First-principles data

Compound  Symmetry  Theory  Remark  Result  lab value
VP2O7  C2/c  r2SCAN+U  -  Néel point 1.2 K; magnetic transition temperature (MFA) 2.1 K; Curie–Weiss temperature -0.75 K; energy width of the spin-wave spectrum 1.4 meV; maximum spin-wave velocity 0.54 km s⁻¹; spin-wave velocity along the slowest direction 0.23 km s⁻¹  Néel temperature 1.93 K (from the ³¹P NMR relaxation rate, on a polycrystal)
rhombohedral PdSeF$_6$  R$\bar{3}$  r2SCAN meta-GGA  -  Néel point 75 K; magnetic transition temperature (MFA) 102 K; Curie–Weiss temperature -145 K; energy width of the spin-wave spectrum 32 meV; maximum spin-wave velocity 21 km s⁻¹; spin-wave velocity along the slowest direction 15 km s⁻¹  -
orthorhombic La$_4$Co$_3$O$_9$  Pnma  r2SCAN meta-GGA  -  Néel point 187 K; magnetic transition temperature (MFA) 324 K; Curie–Weiss temperature -241 K; energy width of the spin-wave spectrum 70 meV; maximum spin-wave velocity 18 km s⁻¹  -
monoclinic Mn$_2$WO$_5$  C2/c  r2SCAN+U  -  Néel point 23 K; magnetic transition temperature (MFA) 58 K; Curie–Weiss temperature -89 K; energy width of the spin-wave spectrum 7.0 meV; maximum spin-wave velocity 2.0 km s⁻¹; spin-wave velocity along the slowest direction 0.33 km s⁻¹  -
monoclinic K$_3$Tl$_3$AgBr$_8$  C2/m  r2SCAN+rVV10  -  Néel point 4.9 K; magnetic transition temperature (MFA) 7.1 K; Curie–Weiss temperature -10 K; energy width of the spin-wave spectrum 4.5 meV  -
rhombohedral Cd$_4$CrPaO$_8$  R3m  r2SCAN+U  -  Néel point 3.6 K; magnetic transition temperature (MFA) 4.5 K; Curie–Weiss temperature 0.78 K; energy width of the spin-wave spectrum 1.0 meV; maximum spin-wave velocity 0.29 km s⁻¹  -
rhombohedral YFeF$_6$  R$\bar{3}$  r2SCAN+U  -  Néel point 4.7 K; magnetic transition temperature (MFA) 6.0 K; Curie–Weiss temperature -7.3 K; energy width of the spin-wave spectrum 0.69 meV; maximum spin-wave velocity 0.50 km s⁻¹  -
BaAgPb2F8  P-1  r2SCAN meta-GGA  -  Néel point 4.1 K; magnetic transition temperature (MFA) 6.7 K; Curie–Weiss temperature -2.3 K; energy width of the spin-wave spectrum 4.6 meV; maximum spin-wave velocity 2.0 km s⁻¹; spin-wave velocity along the slowest direction 0.98 km s⁻¹  -
tetragonal Ti$_6$MoRu  I4/mmm  r2SCAN meta-GGA  The state that began with all its spins parallel has lost its moments, and lies 39 meV per spin above this order in r2SCAN, which is far less than parallel spins do in the model. So its spins don't follow the model, and none of these values can be relied on  Néel point 305 K; magnetic transition temperature (MFA) 438 K; Curie–Weiss temperature -328 K; energy width of the spin-wave spectrum 158 meV  -
CaPtIrO6  P-31c  r2SCAN meta-GGA  -  Néel point 106 K; magnetic transition temperature (MFA) 138 K; Curie–Weiss temperature 76 K; energy width of the spin-wave spectrum 33 meV; maximum spin-wave velocity 6.2 km s⁻¹; spin-wave velocity along the slowest direction 4.0 km s⁻¹  -
monoclinic ZnGaVO$_4$  C2/m  r2SCAN+U  Some of its fitted couplings may be false, so none of these values can be relied on  Néel point 28 K; magnetic transition temperature (MFA) 36 K; Curie–Weiss temperature 6.7 K; energy width of the spin-wave spectrum 12 meV; maximum spin-wave velocity 3.4 km s⁻¹; spin-wave velocity along the slowest direction 1.9 km s⁻¹  -
MgGaVO4  P4122  r2SCAN meta-GGA  -  Néel point 41 K; magnetic transition temperature (MFA) 292 K; Curie–Weiss temperature -300 K; energy width of the spin-wave spectrum 78 meV; maximum spin-wave velocity 24 km s⁻¹; spin-wave velocity along the slowest direction 5.9 km s⁻¹  -
orthorhombic (NH$_4$)$_2$FeF$_5$·H$_2$O  Pbcn  r2SCAN+U+rVV10  -  Néel point 4.1 K; magnetic transition temperature (MFA) 10 K; Curie–Weiss temperature -11 K; energy width of the spin-wave spectrum 1.1 meV; maximum spin-wave velocity 0.63 km s⁻¹; spin-wave velocity along the slowest direction 0.24 km s⁻¹  Curie-Weiss temperature -8.5 K (magnetic susceptibility)
orthorhombic AgHf$_2$TeO$_8$  Cmmm  r2SCAN meta-GGA  -  Néel point 46 K; magnetic transition temperature (MFA) 171 K; Curie–Weiss temperature -162 K  -
rhombohedral Zr$_2$NiAl$_3$  R$\bar{3}$m  r2SCAN meta-GGA  The state that began with all its spins parallel has moments of quite other sizes, and lies 10 meV per spin above this order in r2SCAN, which is far less than in the model. So its spins don't follow the model, and none of these values can be relied on  Néel point 263 K; magnetic transition temperature (MFA) 329 K; energy width of the spin-wave spectrum 492 meV  -
trigonal gadolinium oxyselenide  P$\bar{3}$m1  r2SCAN meta-GGA  -  Néel point 7.1 K; magnetic transition temperature (MFA) 13 K; Curie–Weiss temperature -32 K; energy width of the spin-wave spectrum 1.6 meV; maximum spin-wave velocity 0.73 km s⁻¹; spin-wave velocity along the slowest direction 0.33 km s⁻¹  -